Calculated properties

DFT-r2SCAN gives TiNi7 (Fm-3m) a volume per atom of 11.0 Å^3/atom.

revPBE+D3 predicts that chalcopyrite ZnGeP2 has a volume per atom of 19.4 Å^3/atom. As measured, it has a volume of 20.05 Å³/atom (diffraction).

DFT-r2SCAN gives K3Ta3O6(BO3)2 (P-62m) a volume per atom of 13.1 Å^3/atom. Experimentally, K3Ta3O6(BO3)2 (P-62m) has a volume of 13.02 Å³/atom (diffraction).

DFT-r2SCAN gives Mg3Pd2Zn4 (C2/m) a volume per atom of 16.2 Å^3/atom.

SevenNet-0 (machine-learned potential) gives cubic perovskite SrHfO3 (relaxed from Pmmm) a volume per atom of 14.2 Å^3/atom.

DFT (LDA) predicts that Pt2NiGa (P4/mmm) has a volume per atom of 13.2 Å^3/atom.

DFT-PBEsol gives ZnAl2SiN4 (I-42m) a volume per atom of 10.3 Å^3/atom.

DFT-HSE06 predicts that TaTi3Mo4 (Pmmm) has a volume per atom of 15.8 Å^3/atom.

MACE-MPA-0 (machine-learned potential) predicts that CaCuPH (P63mc) has a volume per atom of 15.7 Å^3/atom.

DFT-r2SCAN predicts that ZrRuPdGa (I-4m2) has a volume per atom of 15.8 Å^3/atom.

SCAN+rVV10 predicts that XeN2O4F2 (P-1) has a volume per atom of 14.8 Å^3/atom.

DFT-r2SCAN gives Nb2RuIr3 (Cmmm) a volume per atom of 15.1 Å^3/atom.